First-principles data

Q: What does DFT-r2SCAN give for the (110) surface of Sc5PdGa4 (P4/mmm) (7.0 Å film)?
A: The calculated band gap is 0.00 eV.

Task: estimate the r²SCANh result for GaTi4SbO12 (P2/m, no. 10).
Answer: calculated band gap 3.47 eV

Q: What does DFT-r2SCAN give for RbNaCu2H4 (F-43m, no. 216)?
A: The calculated band gap is 1.91 eV.

Q: What does DFT-HSE06 give for a slab cut parallel to the (100) plane of WPd3 (approximately 9 Å in thickness, {0001}-oriented in the parent hexagonal frame, platinum in place of the outermost palladium)?
A: The calculated band gap is 0.00 eV.

Q: What does DFT-HSE06 give for ZnAl2Br8 (C2/m, no. 12)?
A: The calculated band gap is 4.60 eV.

Task: estimate the DFT-r2SCAN result for K3OsBr2F6 (C2/m, no. 12).
Answer: calculated band gap 1.27 eV

Q: What does r²SCANh give for monoclinic copper germanium sulfide (Cc, no. 9)?
A: The calculated band gap is 1.16 eV.
Experimentally, Cu2GeS3 (Cc) has a band gap of 1.65 eV (powder, 295 K, quantum-efficiency edge).

Q: What does DD-r²SCANH with spin-orbit coupling give for Ca4Nb2O9 (P-3c1, no. 165)?
A: The calculated band gap is 6.80 eV.

Q: What does HISS give for TiMoWO9 (P4mm, no. 99)?
A: The calculated band gap is 0.00 eV.

Q: What does DFT-r2SCAN give for the (1 1 0) surface plane of Mg2Rh3In (P4/mmm, no. 123) (6.6 Å thick film)?
A: The calculated band gap is 0.00 eV.

Task: estimate the GW (G₀W₀@r²SCAN) result for C18H10Se2 (P21/c).
Answer: calculated band gap 3.81 eV

Q: What does HSE06 with spin-orbit coupling give for Cd3P2 (R-3)?
A: The calculated band gap is 0.38 eV.
Experimentally, Cd3P2 (tetragonal, P42/nmc) has a band gap of 0.55 eV.

Task: estimate the DFT-HSE06 result for ZrPo (P63/mmc, no. 194).
Answer: calculated band gap 0.00 eV

Task: estimate the DFT-HSE06 result for C28H24N2O4S4 (P-1, no. 2).
Answer: calculated band gap 1.73 eV

Q: What does DFT-HSE06 give for NaCu3Se2 (C2/m, no. 12)?
A: The calculated band gap is 0.70 eV.

Task: estimate the DFT-HSE06 result for C6H6ClNO2S (Cc).
Answer: calculated band gap 5.01 eV

Task: estimate the DFT-HSE06 result for Eu2AgInAs2H2 (P-4m2, no. 115).
Answer: calculated band gap 0.65 eV

Q: What does DFT-r2SCAN give for Bi2O2Se (bismuth oxyselenide) (I4/mmm, no. 139)?
A: The calculated band gap is 0.84 eV.

Q: What does r²SCAN+D4 give for InF3 (R-3c)?
A: The calculated band gap is 5.16 eV.
Measurements on it find a band gap of 8.2 eV.

Task: estimate the DFT-HSE06 result for Rb2SnI2Br4 (I4/m, no. 87).
Answer: calculated band gap 1.89 eV

Task: estimate the GW (G₀W₀@r²SCAN) result for Rb2PtF6 (rubidium hexafluoroplatinate(IV)) (P-3m1, no. 164).
Answer: calculated band gap 7.11 eV

Task: estimate the DFT-PBEsol result for the (11-20) surface plane of Ag5Cu2 (R-3m, no. 166) (7.0 Å thick film).
Answer: calculated band gap 0.00 eV

Q: What does DFT-r2SCAN give for CoRh4Ir4 (I4/mmm)?
A: The calculated band gap is 0.00 eV.

Task: estimate the vdW-DF result for ordered Mo0.75W0.25O3 (Cm, no. 8) (+2.4% biaxial strain parallel to (001), zero out-of-plane strain).
Answer: calculated band gap 1.34 eV